When Na₄HI₃ (space group Pm3̄m) is calculated with GGA-PBE, the volume is 32.0 Å³/atom.

When cobalt trifluoride (CoF₃) (space group C2/c) is calculated with r2SCAN+U, the largest atomic moment is 3.11 μB, the magnetisation is 0.00 T and the lead of parallel spins over the best other order is -130 meV per magnetic atom. In experiments on CoF3 (R-3c), the ordered moment is 4.4 μB (for Co, 4.2 K).

We ran r²SCAN on NaMnCl4 (space group Fdd2) and found that its largest atomic moment is 3.61 μB, its magnetisation is 0.32 T and its lead of parallel spins over the best other order is 5 meV per magnetic atom.

We ran r²SCAN on alpha-GeTe (space group R3m) (-2% biaxial strain in the (0001) plane) and found that its lowest optical phonon at the zone centre (negative if imaginary) is 123.6 cm⁻¹.

When WMn2B4 (space group Immm) is calculated with r²SCAN, the formation energy is -0.39 eV/atom.

When GaCuCl₄ (space group P4̄2c) is calculated with HSE06+D3, the calculated band gap is 3.86 eV.

We ran r²SCAN on K2LiBO3 (space group C2) and found that its density is 2.53 g/cm³, its energy above competing phases is -13 meV/atom and its cohesive energy is 4.80 eV/atom. When it is measured, the density is 2.5 g/cm³ (single crystal, calculated from the measured cell, X-ray diffraction).

When ferric chloride (FeCl₃) (space group C2/m) is calculated with r2SCAN+rVV10, the volume is 23.1 Å³/atom. Experimentally, FeCl3 (R-3) has a volume of 23.12 Å³/atom (diffraction).

We ran GGA-PBEsol on ordered Mg₃Sb₀.₅As₁.₅ (space group Cm) and found that its formation energy is -0.53 eV/atom.

When BaIrTlH6 (space group F-43m) is calculated with r²SCAN, the formation energy is -0.43 eV/atom.

We ran PBE+D3(BJ) on an isolated sheet of HfSTe (space group P3m1) (1L) and found that its cleavage energy is 0.43 J/m2.

When TaTiB₂ (space group P1̄) (spin polarisation off) is calculated with r²SCAN, the formation energy is -0.92 eV/atom.

When an isolated sheet of LuLa₃Te₁₂ is calculated with GGA-PBE (remark: doubtful: the cell and its end members may not have kept one structure), the energy of mixing from LaTe3 and LuTe3 as such sheets is 7.202 meV/atom.

We ran mBJ on rutile SnO2 (space group P42/mnm) (+3% biaxial strain in the (001) plane, other dimensions held) and found that its mean electron effective mass is 0.27 m_e. Measurements on unstrained SnO2 (rutile, P42/mnm) find an electron mass of 0.24 m_e.

We ran r2SCAN+rVV10 on PaNaO₃ (space group R3c) and found that its lowest optical vibration at Γ is 116 cm⁻¹ and its highest vibration at Γ, with the longitudinal shift is 791 cm⁻¹.

We ran PET-MAD-S 1.6 (machine-learned potential) on L11 CuPt (space group R3̄m) (biaxially strained by +3% in the (0001) plane, cell otherwise fixed) (remark: without LO-TO splitting) and found that its highest zone-center phonon frequency is 222 cm-1.